GGA-PBEsol run on Al4CuPtRu2 (space group #21) finished: mean density of states in a window of roughly ±0.2 eV centred on EF = 0.603 states/eV per atom, polycrystalline shear modulus in the Voigt-Reuss-Hill approximation = 73.13 GPa, aggregate Young's modulus Y (VRH) = 194.3 GPa, νH = 0.329, longitudinal sound speed in the polycrystalline material = 5.738 km s⁻¹, vt (polycrystal) = 2.899 km s⁻¹
r²SCAN run on SnCoTb (space group #62) finished: largest sphere-integrated spin magnetic moment (4f moments omitted) = 1.64 μB, splitting between spin-up and spin-down bands averaged over the top 1 eV of filled states = 0.045 eV, splitting between spin-up and spin-down bands averaged over the bottom 1 eV of empty states = 0.064 eV, maximum spin polarisation of the current = 7 %, energy of the most stable non-altermagnetic spin configuration with respect to the most stable altermagnetic one = 14 meV per magnetic atom
r²SCAN+U run on PuSr2TlBr8 (space group #10) finished: μ_Pu = 4.81 μB
r²SCAN+U+rVV10 run on Mn3PtO8 (space group R-3m) finished: site-averaged Mn spin moment (incl. induced contributions) = 3 μB
r²SCAN run on Sc3Y5Se8 (space group #166) finished: worst-axis resistivity scaling figure of merit ρ0 × λ = 12.1 ×10⁻¹⁶ Ω m²
r²SCAN+U run on Np2FrF8 (space group #12) finished: net magnetization = 0.44 T, spin polarization P at the Fermi energy = 100 %
r²SCAN run on Ga4Zn4Mg (space group #139) finished: reflection dip wavelength λ_dip = 650 nm, dip reflectance = 82 %
r²SCAN+U+rVV10 run on Cs3InV2Cl9 (space group C2/m) finished: minimum V–Cl interatomic distance = 2.38 Å, minimum In–Cl interatomic distance = 2.91 Å, minimum Cs–Cl interatomic distance = 3.58 Å
HSE06 (on a learned potential's structures, which DFT didn't relax again where its forces were small, with any size correction from that potential's own relaxations, and in HSE06's lattice) run on melilite-type MnBa2Si2O7 (remark: here with no correction for the supercell's size) finished: HSE06 migration barrier of interstitial Cu along the lowest-energy path = 0.554 eV
r²SCAN run on ZnGa2TeO6 (space group C2/c) finished: average volume of zinc atoms by Bader partitioning = 9.2 Å³, average volume of gallium atoms by Bader partitioning = 8.7 Å³, average volume of tellurium atoms by Bader partitioning = 14.7 Å³, average volume of oxygen atoms by Bader partitioning = 13.2 Å³
r²SCAN+U run on CeO (space group #225) finished: imaginary part of the dielectric constant due to interband transitions at 3 eV = 3.3, imaginary part of the dielectric constant due to interband transitions at 5 eV = 0.56
r²SCAN with spin–orbit coupling run on SnZnLi2Se4 (space group #7), p-type carriers finished: S (600 K, doping 1e+18 cm⁻³) = 632 μV/K, S (600 K, doping 1e+19 cm⁻³) = 435 μV/K, S (600 K, doping 1e+20 cm⁻³) = 246 μV/K, S (600 K, doping 1e+21 cm⁻³) = 87 μV/K
r²SCAN+rVV10 run on cubic Cs2GeF6(111) on top of rhombohedral Sb2Te3(0001) finished: work of separation W_sep = 0.17 J/m2, shortest interfacial contact distance = 3.50 Å, interface dipole barrier = -0.24 eV
r²SCAN run on Bi2Rh2La (space group #129) finished: La 5d contribution to N(EF) in states per eV per La atom = 0.64, La 4f contribution to N(EF) in states per eV per La atom = 0.12, Rh 4d contribution to N(EF) in states per eV per Rh atom = 0.60, Bi 6s contribution to N(EF) in states per eV per Bi atom = 0.045, Bi 6p contribution to N(EF) in states per eV per Bi atom = 0.34
r²SCAN run on rock-salt MgS finished: scattering efficiency of the strongest Raman-active phonon = 0 ×10⁻⁹ per cm per sr, Raman scattering efficiency integrated over the whole spectrum = 0 ×10⁻⁹ per cm per sr, average ion-clamped dielectric constant = 4.90; vs measured: electronic permittivity 5.11 (rock-salt)
r²SCAN run on ScNi4Ir (space group F-43m) finished: lightness in the CIE L*a*b* color space = 81, CIELAB a* = 2, color parameter b* = -2, metric chroma C*ab = 3
r²SCAN run on ordered TiGe0.25Si1.75 (space group #24), (312) facet, top layer Ti2Si4, then Ti2GeSi3 and, on the other side, top layer Ti2GeSi3, then Ti2Si4 finished: mean surface energy γ = 1.76 J/m2, mean direction-averaged surface stress (tensile positive) = 1.1 N/m
r²SCAN run on RuLiRb2F6 (space group #225) finished: energy above hull (E_hull) = 13 meV atom⁻¹, cohesive energy = 4.13 eV/atom, density = 4.66 g/cm^3
r²SCAN run on K4CdPd3O8 (space group C2/m) finished: energy above hull (E_hull) = 37 meV atom⁻¹, cohesive energy = 3.54 eV/atom, density = 5.32 g/cm^3
PET-OMAD-S (machine-learned potential) run on WTaS5 (space group #15) (remark: without LO-TO splitting) finished: highest-frequency Γ mode without LO–TO splitting = 507 cm-1
r²SCAN run on In2Zn9Y3 (space group #71) finished: DOS at EF = 0.37 per eV per atom
r²SCAN run on Sr3Al2P4 (space group C2/c), (101) surface, ending in Al over P finished: change in distance of the outermost Al atoms from the slab midplane on relaxation = -0.68 Å
r²SCAN+rVV10 run on Hf0.762Cr0.238Se2 (space group P-3m1), random alloy finished: ⟨dNN(Hf–Se)⟩ = 2.66 Å, ⟨dNN(Cr–Se)⟩ = 2.56 Å
r²SCAN run on half-Heusler SnCoNb, at a temperature of 300 K finished: lattice heat conductivity = 23 W m-1 K-1, phonon thermal conductivity of the isotopically pure crystal = 23 W m-1 K-1, phonon thermal conductivity for a grain size of 100 nm = 14 W m-1 K-1, lattice thermal diffusivity (D_lat) = 10 mm²/s, volumetric heat capacity at constant volume = 2.20 MJ/(m³ K), specific-heat-weighted anharmonic phonon linewidth in percent of frequency = 0.57; vs measured: thermal conductivity 10.8 W/(m K) (polycrystal, 95% dense, 295 K, less the electrons' part, laser flash)
r²SCAN run on PdRhHf4 (space group #65) finished: single-crystal elastic constant C44 = 72.3 GPa, single-crystal elastic constant C55 = 69.1 GPa, single-crystal elastic constant C66 = 73.8 GPa
PET-OMat-S+D3(BJ) (machine-learned potential) run on SbS2 (space group #5) finished: wavenumber of the lowest-lying optical phonon at the Brillouin zone centre (negative if imaginary) = 30.51 cm-1
r²SCAN run on TbSmO2Te (space group #107) finished: n-type DOS effective mass = 5.1 m0, conduction band effective density of states Nc at room temperature = 2.9e+20 cm^-3, E_CB2 − E_CB1 = 1.33 eV, hole effective mass mh* = 0.48 m0, hole DOS effective mass = 2.7 m0, effective density of states in the valence band at room temperature = 1.1e+20 cm^-3
r²SCAN+U run on SnCoMgF6 (space group #149) finished: n-type DOS effective mass = 38 m0, conduction band effective density of states Nc at room temperature = 5.9e+21 cm^-3, energy separation to the next conduction band of the same spin = 0.62 eV, hole effective mass mh* = 1.9 m0, hole DOS effective mass = 2.8 m0, effective density of states in the valence band at room temperature = 1.2e+20 cm^-3
r²SCAN run on Ti2V3B6 (space group Cmmm) finished: imaginary part of the dielectric constant due to interband transitions at 3 eV = 17, imaginary part of the dielectric constant due to interband transitions at 5 eV = 11
r²SCAN+rVV10 run on Nb4H3Se2S6 (space group #187) finished: E_form = -1.0 eV/atom
GW (G₀W₀@LDA) run on 2H-PbI2 (space group #164) finished: calculated direct gap Eg,dir = 3.243 eV; vs measured: band gap 2.57 eV (hexagonal)
r²SCAN with spin–orbit coupling run on MgRb2Se2 (space group #72) finished: SOC-induced valence-band spin splitting = 0.00 meV, spin-splitting parameter α of the valence band = 0.00 eV Å, conduction-electron spin splitting = 0.00 meV, conduction-band spin-splitting coefficient α = 0.00 eV Å